1. Ag4 Se5 Te1 [I4/m, #87]: DFT (r2SCAN) vibrational entropy (50 K) 88 J/(mol K), vibrational entropy (100 K) 210 J/(mol K), vibrational entropy (200 K) 366 J/(mol K), vibrational entropy (298 K) 462 J/(mol K), vibrational entropy (600 K) 635 J/(mol K), vibrational entropy (1000 K) 762 J/(mol K)
2. PrAg2In [Fm-3m]: DFT (r2SCAN) energy above hull 0.0 meV/atom, states at Fermi level 0.32 per eV per atom, unenhanced Sommerfeld coefficient 3.04 mJ/(mol K²), density 8.66 g/cm³ [measured: Sommerfeld coefficient = 6480 mJ/(mol K²) (roughly, in a heavy-fermion state)]